DFT results

compound  symmetry  system  theory  result  observed
WTaN2  P3m1  on the lattice of WMoN2  HSE06  DOS near EF (about ±0.2 eV) 0.605 states/eV per atom; average band velocity magnitude at EF 3.219 10⁵ m/s  -
rhombohedral Ti2CAs  R3m, #160  -  r2SCAN  Ti–C nearest-neighbor distance 2.14 Å; Ti–As nearest-neighbor distance 2.63 Å  -
tetragonal Sc4SiSe3  I4/mmm, #139  (101) surface plane, outermost layer a half layer of ScSe, subsurface ScSe and ScSi  r2SCAN  surface formation energy 0.9 J m⁻²  -
hexagonal WN2  P-6m2, #187  -2.4% biaxial strain in the (10-10) plane  PBEsol  lowest optical phonon frequency at Γ (imaginary shown as negative) 585.6 cm⁻¹; ⟨ε∞⟩ 13.25; polarization-averaged long-wavelength refractive index 3.640  -
monoclinic Ti2Zr2C3  C2/m, #12  +3% shear strain between [001] and [010]  r2SCAN  DOS near EF (about ±0.2 eV) 0.389 states/eV per atom; ΔE vs. the undeformed cell 5.731 meV atom⁻¹; τ_shear 4.551 GPa  -
PbSbO2I  Cmcm  -  HSE06  calculated bandgap 2.5 eV  PbSbO2I (alloy, I4/mmm): band gap 2.48 eV (UV/Vis diffuse reflectance)
orthorhombic AlAsO4  Cmmm, #65  -  RPA@r2SCAN  formation energy -2.3 eV atom⁻¹  AlAsO4 (P3121): formation enthalpy -1431.1 kJ/mol (298.15 K)
Re2Co21B6  Fm-3m  -  r2SCAN  formation energy -0.1 eV atom⁻¹  -
hexagonal Os2Pu  P63/mmc, #194  -  r2SCAN  plasma energy ħω_p 2.91 eV; RMS Fermi velocity 2.16 ×10⁵ m/s; resistivity–mean free path product (ρλ) 15.0 ×10⁻¹⁶ Ω m²; minimum plasma energy ħω_p 2.62 eV; largest intraband plasma frequency 3.40 eV; figure of merit ρλ along the optimal transport axis 12.0 ×10⁻¹⁶ Ω m²  -
monoclinic PtHf3S2Se6  P2/m, #10  +0.5% uniaxial strain along [010]  vdW-DF-cx  calculated minimum direct band gap 0.336 eV  -
orthorhombic Zn4Pd3Rh  Pmmm, #47  -  r2SCAN  ε2^inter(0.5 eV) 30; ε2^inter(0.75 eV) 21; ε2^inter(1 eV) 22; ε2^inter(1.25 eV) 22; ε2^inter(1.5 eV) 21; ε2^inter(2 eV) 15  -
monoclinic Nb2CaF12  C2, #5  -  HSE06  calculated min. direct gap 7.70 eV; calculated Eg^SOC 7.64 eV  -